Simulation summary

Compound & Space group & Case & measured & Theory & Remark & Result \\
\hline
amorphous 61.3Ta$_{2}$O$_{5}$–24.2BaO–14.5GeO$_{2}$ (mol%) & - & - & - & r2SCAN+rVV10 & a learned potential made the glass & density 7.04 g/cm³ \\
amorphous 84.4TiO$_{2}$–11.5HfO$_{2}$–4.2Bi$_{2}$O$_{3}$ (mol%) & - & - & - & r2SCAN+rVV10 & a learned potential made the glass & harmonic heat capacity (100 K) 0.192 J/(g K); harmonic heat capacity (150 K) 0.305 J/(g K); harmonic heat capacity (200 K) 0.395 J/(g K); harmonic heat capacity (250 K) 0.463 J/(g K); harmonic heat capacity (300 K) 0.513 J/(g K); harmonic heat capacity (400 K) 0.577 J/(g K) \\
H$_{3}$BO$_{3}$ & P3$_{2}$ & - & - & r2SCAN+rVV10 & - & electron effective mass 0.58 electron masses \\
WO$_{2}$F$_{2}$ & Cmcm & conduction electrons & - & r2SCAN+SOC & - & Seebeck coefficient at 600 K (doping 1e+18 per cm³) -647 μV/K; Seebeck coefficient at 600 K (doping 1e+19 per cm³) -448 μV/K; Seebeck coefficient at 600 K (doping 1e+20 per cm³) -251 μV/K; Seebeck coefficient at 600 K (doping 1e+21 per cm³) -76 μV/K \\
amorphous Sb42Se35Te23 & - & - & - & r2SCAN with HSE06's shift & a learned potential made the glass & refractive index at 1550 nm 4.183 \\
δ-WC & - & - & shear modulus 282 GPa (hexagonal), Young's modulus 720 GPa (hexagonal), Poisson's ratio 0.22 (hexagonal), C11 720 GPa (single crystal, ultrasonic pulse-echo), C12 254 GPa (single crystal), C13 267 GPa (single crystal) & rev-vdW-DF2 & - & isotropic shear modulus 285 GPa; isotropic Young's modulus 690 GPa; isotropic Poisson's ratio 0.208; elastic constant C11 711 GPa; elastic constant C12 238 GPa; elastic constant C13 178 GPa \\
GeB$_{3}$ & Imma & - & - & r²SCAN & - & strongest Raman line 118 cm-1; strongest Raman line percent of area 33; strongest Raman line efficiency 3900 ×10⁻⁹ per cm per sr; total Raman efficiency 12000 ×10⁻⁹ per cm per sr; mean electronic permittivity 10.39 \\
K3LaF7 & Cm & - & - & r²SCAN & - & spin polarisation of current -100 % \\
ScAuSn & P63mc & - & - & r²SCAN & - & colour CIELAB (L*) 79; colour CIELAB (a*) -3; colour CIELAB (b*) 2; colour CIELAB (C*) 4 \\
Gd(NO$_{3}$)(OH)$_{2}$ & P2$_{1}$ & - & - & r2SCAN+rVV10 & - & mean on site force constant (Gd) 232 N/m; mean on site force constant (N) 954 N/m; mean on site force constant (H) 277 N/m; mean on site force constant (O) 385 N/m \\
Rb$_{2}$SnTe$_{2}$S & P$\bar{1}$ & - & - & r2SCAN+rVV10 shifted to the HSE06 gap & - & refractive index at long wavelengths 2.16; electronic permittivity 4.67; refractive index at 589 nm 2.34; birefringence at long wavelengths 0.324; birefringence at 589 nm 0.461; onset of direct absorption at 1 per μm 2.62 eV \\
YSn$_{2}$Ge & P4/mmm & - & - & r²SCAN & - & volume 24 Å³ per atom \\